Calculated properties

[r2SCAN] AlCrRhO6 [#102], at 300 K: median phonon MFP for thermal transport = 68 nm, median heat-carrier speed = 4.5 km/s, κ-weighted median phonon relaxation time = 12 ps
[r2SCAN+rVV10 with HSE06 band edges] C2/m Lu2Si2O7(010)/R-3c Ba3W2O9(11-23): valence band offset of Lu2Si2O7 with respect to Ba3W2O9 = 0.392 eV, conduction band offset of Lu2Si2O7 with respect to Ba3W2O9 = 2.19 eV
[r2SCAN] Sm4N2S3 [#12], N and S on each other's sites, charge: 0: E_f (close antisite pair) = 1.71 eV
[r2SCAN+U] Rb2Ba2Mn3TeO12 [#164]: average surface energy of the equilibrium crystal shape = 0.48 J/m², percentage area of the main crystallographic form in the equilibrium habit = 79 %, equilibrium crystal shape (ECS) flatness = 1, elongation of the Wulff shape = 3.26, sphericity of the Wulff shape = 0.79, E_f of a 5 nm nanoparticle = -2.013 eV atom⁻¹
[r2SCAN] LiGaGeO4 [R-3]: u_rms of Li along c at 298 K = 0.100 Å, square root of the mean-square displacement (MSD) of Li along an axis normal to c at 298 K = 0.111 Å, u_rms of Ga along c at 298 K = 0.074 Å, square root of the mean-square displacement (MSD) of Ga along an axis normal to c at 298 K = 0.083 Å, u_rms of Ge along c at 298 K = 0.070 Å, square root of the mean-square displacement (MSD) of Ge along an axis normal to c at 298 K = 0.077 Å
[r2SCAN] La4Os6O19 [#197]: net μ_spin (SOC) = 1.90 μB per formula unit
[r2SCAN+rVV10] LiSn2Br6 [#58]: visible light transmittance of a 10 nm film = 86 %, bandwidth of hyperbolic dispersion = 0.30 eV, average interband ε₂ between 800 and 2500 nm = 1.3
[r2SCAN] Dion–Jacobson RbLaNb2O7 [#74] (remark: has imaginary modes; without LO-TO splitting): highest optical phonon frequency at Γ = 940 1/cm; vs experiment: RbLaNb2O7 (P4/mmm): highest zone-centre phonon = 930 cm⁻¹ (powder, Raman)
[r2SCAN] PtIr2O6 [#10]: D_calc = 11.69 g/cm3, ΔE vs. competing phases = 9 meV/atom, cohesive energy = 4.94 eV atom⁻¹, N(E_F) = 0.34 per eV per atom
[r2SCAN] LaCeCu2O2Se2 [#99]: Se 4p electron count per atom (filled states) = 4.8, occupied Se 4p band center relative to the valence band maximum = -4.59 eV
[r2SCAN] GaAl(BO3)2 [#148]: formation energy relative to the convex hull = 0.0 meV/atom, cohesive energy = 6.24 eV atom⁻¹, D_calc = 4.32 g/cm3
[HSE06] Al in place of Si at the interface of TiSi(111) on Si(001), 1.12×10¹⁴ per cm² (remark: the reference site may not be converged; an idealized interface; the same calculation in r2SCAN failed its lab check): segregation energy from bulk Si = -1.37 eV, segregation energy E_seg from the TiSi interior = -1.09 eV, transfer energy from bulk Si to bulk TiSi = -0.28 eV
[rVV10] C22H18N2O2S4 [P21/c]: lowest optical phonon frequency at Γ (imaginary shown as negative) = 24.56 1/cm
[r2SCAN+rVV10] C10H12CdN10O4S2 [#14]: formation energy relative to the convex hull = 262 meV/atom, cohesive energy = 4.61 eV atom⁻¹, D_calc = 1.96 g/cm3
[r2SCAN] BaPdSn3 [#107]: Ba 5d PDOS at E_F (states/eV/Ba atom) = 0.24, Pd 4d PDOS at E_F (states/eV/Pd atom) = 0.19, Sn 5s PDOS at E_F (states/eV/Sn atom) = 0.053, Sn 5p PDOS at E_F (states/eV/Sn atom) = 0.36
[r2SCAN+rVV10] F-43m BeTe(110) on Pm-3m SrTiO3(100), fit 4: ideal work of separation = 0.491 J/m², shortest interatomic distance across the interface = 1.55 Å, interface dipole = 1.10 eV
[PET-OMat-S (machine-learned potential)] AuAg2In [I-4m2]: lowest optical phonon frequency at Γ (imaginary shown as negative) = 67.31 1/cm
[r2SCAN] Ba3Pd4P4 [#12]: shear modulus G = 33.0 GPa, Young's modulus of elasticity = 86.3 GPa, negative ratio of transverse to axial strain = 0.31, D_calc = 6.66 g/cm3, incompressibility K = 71.8 GPa, A_U = 0.34
[r2SCAN] NiCu8Au2 [#12]: DOS(E_F) = 0.34 per eV per atom
[r2SCAN+U] Sr2CoRuO6 [#12]: formation energy relative to the convex hull = 0.0 meV/atom, D_calc = 5.98 g/cm3
[r2SCAN] Rb2MgGeTe4 [I-42m]: net spin moment = 0.00 Bohr magnetons per atom
[r2SCAN] (101) ZrIn surface [#123], ZrIn termination above ZrIn: surface energy σ = 1.34 J/m²
[r2SCAN + SOC] Ir2S3 [#60], holes (remark: The undoped crystal's own electrons and holes change the coefficient by 10 μV/K or more up to 10¹⁸ per cm³ at 900 K, and the second set's often at heavier doping and lower temperature too. Those values hang on the gap, and on giving electrons and holes the same relaxation time. r2SCAN usually makes a gap too narrow): maximum S²σ/τ at 300 K for abs(S) ≥ 100 μV/K = 4.5 ×10¹⁰ W/(m K² s)
[PET-OMAD-S (machine-learned potential)] Cu2CdSnSSe3 [Cm]: elastic Debye temperature θ_D = 223.9 K